r2SCAN gives Hf2Fe3Ir intermetallic [P6_3/mmc] a D(E_F) of 0.53 per eV per atom.
PBEsol predicts that scheelite-type yttrium orthovanadate (under 1.5 GPa) has a cell volume per atom of 11 Å³ per atom. Experiment gives YVO4 (I41/amd) at ambient pressure a volume of 13.28 Å³/atom (diffraction).
r²SCAN+rVV10 with HSE06 band edges gives a barium-on-magnesium antisite in BaMg5Bi4 intermetallic [P-3m1] (1b site (0, 0, 0.5), under growth conditions most favorable to the defect) an energy of formation for net charge 0 with the electron chemical potential at the VBM of 0.81 eV and an energy of formation for net charge -1 with the electron chemical potential at the VBM of 1.95 eV.
r2SCAN predicts that Ti6NbAl5 intermetallic [Cmmm] has a ⟨V_Bader⟩(Ti) of 12.8 Å3, a ⟨V_Bader⟩(Nb) of 20.6 Å3 and a ⟨V_Bader⟩(Al) of 19.6 Å3.